Measured properties

| formula | unit cell volume [Å³], lab-measured |
|---|---|
| Hg2Mn2F6S (pyrochlore, Fd-3m, Z = 8) | 1315 |
| CeIr3 (rhombohedral PuNi3-type, R-3m, hexagonal axes, Z = 9, hexagonal setting, powder X-ray diffraction) | 636.3 |
| Nb3Te (Pm-3n, Z = 2) | 145.6 |
| FeAsS (P21/c, 12 atoms per cell, diffraction) | 175.5 |
| MnCoGe (P63/mmc, Z = 2, neutron diffraction) | 75.69 |
| NdPH5CO7 (P-1, Z = 2, 296 K, diffraction) | 338.6 |
| YIn3 (Pm-3m, 4 atoms per cell, experimental value quoted from Havinga et al. 1970) | 96.83 |
| ZrMnF6 (Fm-3m, Z = 4, 300 K, powder X-ray diffraction) | 546.6 |
| Li3GdB2O6 (P21/c, Z = 4, diffraction) | 504.8 |
| ThAs (Fm-3m, 8 atoms per cell, X-ray diffraction) | 213.6 |
| ThO2 (fluorite, Fm-3m, 12 atoms per cell, 299 K, X-ray) | 175.2 |
| Na3YC3O12 (Pna21, Z = 4, diffraction) | 1036 |
| BaSe (Fm-3m, 8 atoms per cell, powder, X-ray diffraction) | 286.2 |
| CePtSi (LaPtSi type, I41md, 12 atoms per cell) | 255.7 |
| TaC (NaCl type (B1), Fm-3m, 8 atoms per cell) | 87.88 |
| BaSm2ZnO5 (Pnma, 36 atoms per cell, diffraction) | 527.1 |
| KNiP3O9 (R3, hexagonal axes, 42 atoms per cell, diffraction) | 612.2 |
| MgLa (B2, Pm-3m, Z = 1) | 63.04 |
| ZnS (SiC-type polytype, c = 46.79 A, R3m, hexagonal axes, 30 atoms per cell) | 591.9 |
| C10H8Cl2MnN2 (Pban, Z = 2, 150 K, diffraction) | 511.9 |
| UOs4B4 (LuRu4B4 type, I41/acd, 72 atoms per cell, X-ray diffraction) | 849.4 |
| BP (cubic, F-43m, 8 atoms per cell) | 92.96 |
| BaTiO3 (P63/mmc, Z = 6) | 396.2 |
| RbAlF4 (P4/mmm, Z = 1, diffraction) | 84.41 |